Computed values

N2 S1 Sc3 in P6_3/mmc was studied in DFT-r2SCAN, where its cell volume per atom equals 13.3 Å³ per atom.

Within WC, α-Zr in P63/mmc is found to have a min. optical phonon freq. at Γ (imag. as negative) of 67.00 cm⁻¹.

As measured, bulk HfS0.5Se1.5 (alloy, P-3m1) has a band gap of 1.35 eV (300 K, optical absorption edge). A nanosheet of ordered HfS0.5Se1.5 in C2/m (1-layer slab) was studied in HSE06@PBE, where its computed Eg (direct) equals 1.492 eV.

Within DFT-HSE06, K1 Nb1 O3 in R3m is found to have a computed direct gap Eg^dir of 4.11 eV.

Co1 La1 in R-3m was studied in DFT-r2SCAN, where its cell volume per atom equals 24.3 Å³ per atom.

Within DFT-PBE, Ge1 Hf1 Ni1 in F-43m (-3.6% equibiaxial strain in (001)) is found to have a computed Eg (direct) of 1.075 eV.

Within DFT-PBEsol, Br3 I3 K2 Li3 Tl1 in Cm is found to have an average electron effective mass of 0.69 m_e.

Li1 Na11 O16 P4 in P-42_1c was studied in DFT-r2SCAN, where its formation energy equals -2.38 eV/atom.

Within DFT-r2SCAN, In1 Se2 Y1 in R-3m is found to have a computed direct gap Eg^dir of 1.94 eV.

Hg3SiSe2F6 in P-3m1 was studied in DFT-HSE06, where its computed E_gap equals 3.99 eV.

Within r2SCAN, of the electrons alone, at long wavelengths, Ga1 Na1 Te2 in I4/mcm is found to have a birefringence magnitude of 0.482 and a refraction index of 2.891.

Within PET-OMAD-S (machine-learned potential), Ca3NSb in Pm-3m is found to have a min. optical phonon freq. at Γ (imag. as negative) of 116.1 cm⁻¹, an orientation-averaged phonon thermal conductivity at room temperature of 6.019 W/m-K and an isotopically pure lattice thermal conductivity κ_pure at room temperature, averaged over x, y and z of 6.112 W/m-K.

Within r2SCAN+D3, beta-SbO2 in C2/c is found to have a signed distance to the hull of all other phases (positive above) of -86 meV atom⁻¹.

Within DFT-r2SCAN, B2 Ir5 Mg2 Zn1 in P4/mbm is found to have a density of 14.15 g/cm³, a signed distance to the hull of all other phases (positive above) of -56 meV atom⁻¹, a cohesive energy per atom of 5.79 eV/atom and a density of states at the Fermi level of 0.30 per eV per atom.

B2 Pd1 Pu1 in Pnma was studied in DFT-PBE, where its density equals 11.57 g/cm³, its cohesive energy per atom equals 5.21 eV/atom and its density of states at the Fermi level equals 1.61 per eV per atom.

Li1 N2 Re1 in R3m (temperature: 300) was studied in DFT-r2SCAN, where its relative weight of four-phonon processes in the scattering of heat-conducting phonons at room temperature (r2SCAN Boltzmann transport) equals 8 % and its MFP below which phonons contribute 50% of κ_lat at room temperature (r²SCAN, BTE) equals 100.2 nm.